DFT results

L12 TaIr3 in Pm-3m, at 6 GPa by HSE06 -> lowest optical phonon at the zone centre (negative if imaginary) 135.0 cm⁻¹
BaY2Mg3 in P4/mmm by r2SCAN -> field gradient Vzz (Ba) -12.4 ×10²¹ V/m², field gradient's asymmetry (Ba) 0.00, quadrupole coupling size (Ba) 70.8 MHz, highest NQR line (Ba) 35.4 MHz, field gradient Vzz (Y) 3.13 ×10²¹ V/m², field gradient's asymmetry (Y) 0.00
Sr4LaIn5 in P4/mmm by r2SCAN -> unscreened plasma energy of free electrons 4.49 eV, least unscreened plasma energy over polarisations 3.84 eV, lowest plasmon 10.12 eV, plasmonic quality −ε1/ε2 at 633 nm 0.60, sunlight absorbed by an opaque piece 36 %, daylight through a 10 nm film 33 %
Ti6CBr12 in P-1 by r2SCAN+U+rVV10 shifted to the HSE06 gap -> refractive index at long wavelengths 2.45, electronic permittivity 6.00, refractive index at 589 nm 2.90, birefringence at long wavelengths 0.159, birefringence at 589 nm 0.469, onset of direct absorption at 1 per μm 1.75 eV
Th2Cd3Sn3 in Pmmm by r2SCAN -> unscreened plasma energy of free electrons 5.01 eV, least unscreened plasma energy over polarisations 4.79 eV, lowest plasmon 12.99 eV, plasmonic quality −ε1/ε2 at 633 nm 0.54, sunlight absorbed by an opaque piece 31 %, daylight through a 10 nm film 26 %
Sc8OsPt2(010) in C2/m by r2SCAN -> surface energy 1.50 J/m2
MnFe7 in I4/mmm by r2SCAN -> magnetic moment 2.79 μB/atom
YLuCu2In4 in Amm2 by HSE06 -> density of states within about 0.2 eV of the Fermi level 0.350 states/eV per atom
In0.1875Al0.125Ga0.6875As/Al0.75Ga0.25As0.8125Sb0.1875 interface grown on GaAs(001) by HSE06+SOC -> electron barrier from the first layer into the second 0.261 eV, hole barrier from the first layer into the second 0.0684 eV, calculated first layer's gap 1.23 eV, calculated second layer's gap 1.56 eV
rhombohedral double perovskite Ba2BiSbO6, electrons in the conduction band by HSE06+SOC -> highest power factor over relaxation time (with a coefficient of at least 100 microvolt per K, 300 K) 9.0 ×10¹⁰ W/(m K² s)
LuGaB2O6 in R-3 by OFR2 -> volume 9.9 Å³/atom
tetragonal LaOBr(001)/tetragonal BaTiO3(100) junction by r2SCAN+rVV10 -> work of separation 0.494 J/m², shortest distance across 2.87 Å, interface dipole -0.941 eV
Nb2Se in C2/m by r2SCAN -> mean on site force constant (Nb) 176 N/m, mean on site force constant (Se) 150 N/m
BaMg9Zn3 in C2/m by r2SCAN -> volume 22.3 Å³/atom
Ag4Au3In in Immm by r2SCAN -> interband ε2 (3 eV) 5.3, interband ε2 (5 eV) 3.8
Ti2Cr in Cmcm, -1% biaxial strain in the (001) plane by r2SCAN -> lowest optical phonon at the zone centre (negative if imaginary) 118.0 cm⁻¹
Pb3SnGe4Te8 in Cm by r2SCAN+rVV10 -> lowest optical vibration 32 cm⁻¹, highest vibration at Γ, with the longitudinal shift 156 cm⁻¹
LaWN3 in R3m by r2SCAN -> electron density of states mass 2.1 m_e, effective density of conduction states at 300 K 7.4e+19 per cm³, distance to the next conduction band 0.24 eV, hole mass 0.79 m_e, hole density of states mass 0.80 m_e, effective density of valence states at 300 K 1.8e+19 per cm³
GdTa3O9(001) in P2_1/m, terminated by 2 O, with Gd beneath, from the bulk band edges by r2SCAN -> surface ionization energy 7.05 eV
HfCo2Si2 in I4/mmm, pH: 7 by a Pourbaix diagram (r2SCAN, with tabulated energies of ions and oxides) -> driving force to decompose in water at pH 7 and 1.23 V 6.30 eV per atom, share of its atoms other than O and H that dissolve or leave as gas at pH 7 and 1.23 V 20 %, volume of the solids with oxygen that it turns into at pH 7 and 1.23 V, over its own 1.9
La3RuSn in Pm by r2SCAN -> plasma frequency 1.65 eV, rms Fermi velocity 2.21 ×10⁵ m/s, resistivity times mean free path 43.2 ×10⁻¹⁶ Ω m², lowest plasma frequency 1.45 eV, highest plasma frequency 1.76 eV, resistivity times mean free path along best axis 37.9 ×10⁻¹⁶ Ω m²
PdAuCoSn2 in P3m1 by r2SCAN+rVV10 -> density of states within about 0.2 eV of the Fermi level 0.470 states/eV per atom
TlPbBr3 in R3c by r2SCAN+rVV10 shifted to the HSE06 gap -> refractive index at long wavelengths 2.16, electronic permittivity 4.68, refractive index at 589 nm 2.29, birefringence at long wavelengths 0.065, birefringence at 589 nm 0.076, Abbe number 12
Sn20.6Zn15.2In3.1O61.1 glass by r2SCAN with HSE06's shift (remark: a learned potential made the glass) -> refractive index at 633 nm 2.099
amorphous Sb24Se76 by a learned potential (remark: the network and its density may be an artifact of the potential) -> density 4.930 g/cm³, number density 33.269 atoms/nm³
hcp Ir in P63/mmc by optB88-vdW (remark: without LO-TO splitting) -> highest zone-center phonon 192 cm-1
Cu2CdSnSe2S2 in C2, point defect F_S, in the growth that favours it most by r2SCAN with HSE06 band edges -> formation energy with Fermi level in mid gap 0.99 eV
DyFeRuSiC in Amm2 by r2SCAN -> formation energy -0.58 eV/atom
Na2HfSi2O7 in P-1, point defect Va_Na, site 2i at 0.24 0.39 0.11, in the growth that favours it most by r2SCAN with HSE06 band edges (remark: further charges may be stable) -> formation energy with Fermi level in mid gap -0.30 eV
Tm4O4(BO3)Cl in P2_1/c, point defect Va_O, site 4e at 0.08 0.62 0.59 by r2SCAN with HSE06 band edges (remark: further charges may be stable) -> zero phonon line (hole capture at charge +1) 3.99 eV, relaxation energy (hole capture at charge +1) 1.41 eV, mean phonon energy (hole capture at charge +1) 45 meV, lower bound on the Huang Rhys factor (hole capture at charge +1) 31.7, classical barrier to nonradiative capture (hole capture at charge +1) 1.17 eV, emission peak if radiative (hole capture at charge +1) 2.57 eV
Li10Se4S in R-3m by r2SCAN -> energy above hull 4 meV/atom, cohesive energy 3.36 eV/atom, density 2.66 g/cm³
La4PtN2Te2 in C2/m by r2SCAN+SOC -> r2SCAN gap with the coupling 0.92 eV